First-principles data

Q: What does r2SCAN+rVV10 give for Bi₂OS₂ (P4/nmm)?
A: The density is 7.63 g/cm³, the energy above competing phases is -5 meV/atom and the cohesive energy is 3.61 eV/atom.

Task: estimate the RPBE result for Sn₃Ge (P3m1).
Answer: calculated band gap 0.00 eV

Task: estimate the SCAN result for rutile GeO₂ (P4₂/mnm) (-3.6% biaxial strain in the (001) plane).
Answer: volume 9.0 Å³ per atom
In the lab, unstrained GeO2 (P42/mnm) shows a volume of 9.26 Å³/atom (diffraction).

Task: estimate the LDA result for D022 TiAl3 (I4/mmm) (-0.75% biaxial strain in the (001) plane).
Answer: density of states within about 0.2 eV of the Fermi level 0.407 states/eV per atom, mean Fermi velocity 4.802 10⁵ m/s, energy relative to the unstrained cell 1.555 meV/atom and mean in-plane stress, positive in tension -2.248 GPa

Q: What does PBEsol give for LuSi (Cmcm)?
A: The phonon-limited resistivity at 300 K along the best direction is 9.22 μΩ cm, the ratio of the highest to the lowest resistivity by direction is 5.43, the phonon-limited resistivity at 77 K by Ziman's formula is 2.54 μΩ cm, the rise of the phonon-limited resistivity with temperature at 300 K is 0.38 % per K, the Drude lifetime of the electrons at 300 K is 15.1 fs and the plasma energy in PBEsol is 4.18 eV.

Task: estimate the DD-r2SCANH with spin-orbit coupling result for 2H-WSe2 (P63/mmc).
Answer: excess of the least direct gap over the band gap by DD-r2SCANH 0.29 eV

Q: What does HSE06 with spin-orbit coupling give for SrCaZnBiAs (Cmc2₁)?
A: The Rashba coefficient of the valence edge in HSE06 is 2.24 eV Å, the overall share of the conduction edge's spins on one axis in HSE06 is 100 %, the excess of the least direct gap over the band gap with spin-orbit coupling in HSE06 is 0.02 eV, the overall share of the valence edge's spins on one axis in HSE06 is 88 % and the valley splitting of the valence edge in HSE06 is 0.000 meV.

Task: estimate the a calculation of effective masses (r2SCAN on HSE06's structure, without spin-orbit coupling) result for InGaO₃ (R3̄).
Answer: mean hole mass 2.66 mₑ, density-of-states mass of the electrons 0.22 mₑ, electron mass in the lightest direction 0.22 mₑ, electron mass in the heaviest direction 0.22 mₑ, electrons' distance to the next band at their edge 3.99 eV and density-of-states mass of the holes 11.77 mₑ

Q: What does r2SCAN give for Li₇Sn₂ (Cmmm)?
A: The density is 2.98 g/cm³, the energy above competing phases is 3 meV/atom, the cohesive energy is 2.36 eV/atom and the states at Fermi level is 0.14 per eV per atom.
When Li7Sn2 (Cmmm) is measured, the density is 2.99 g/cm³ (orthorhombic, directly measured density).

Q: What does r2SCAN give for M'-DyTaO₄?
A: The density is 9.24 g/cm³ and the energy above competing phases is -71 meV/atom.

Q: What does PBEsol give for body-centered cubic Li (-0.8% biaxial strain in the (001) plane)?
A: The density is 0.568 g/cm³, the mean distance to the nearest neighbour is 2.977 Å, the shortest distance from Li to its first shell of neighbours is 2.977 Å, the longest distance from Li to its first shell of neighbours is 2.977 Å and the strain normal to the (001) plane is 1.835 %.
As measured, unstrained Li (Im-3m) has a density of 0.534 g/cm³ (at STP).

Task: estimate the PBE result for CsCu₂Br₃ (Cmcm).
Answer: calculated band gap 1.45 eV
In the lab, CsCu2Br3 (Cmcm) shows an optical gap of 3.89 eV (powder, photoluminescence excitation peak at room temperature).

Q: What does r2SCAN give for ZrNbSi (P3m1)?
A: The elastic constant C13 is 92.98 GPa, the elastic constant C33 is 222.3 GPa, the elastic constant C44 is 57.79 GPa, the Drude plasma energy (mean over directions) is 4.427 eV, the Drude plasma energy (in the basal plane) is 4.909 eV and the Drude plasma energy (along c) is 3.255 eV.

Task: estimate the a learned potential, which relaxed it where DFT didn't result for Ba₂Ag₂O (P3̄m1).
Answer: volume, as a learned potential alone relaxes it 27.03 Å³ per atom, formation energy, as a learned potential alone relaxes it -0.991 eV per atom and energy above rivals, as a learned potential alone relaxes it 301 meV per atom

Task: estimate the PBEsol result for ReTcZn (P3̄m1).
Answer: logarithmic mean energy of the phonons that couple 18.2 meV, London penetration depth without defects 48 nm, coherence length without defects 230 nm, spread of the superconducting gap over the Fermi surface 59 % and product of λ and the phonons' mean square energy 216 meV²

Task: estimate the r2SCAN+rVV10 result for Li₄CrO₂F₃ (P2₁/m).
Answer: largest atomic moment 2.33 μB, magnetisation 0.00 T and lead of parallel spins over the best other order -49 meV per magnetic atom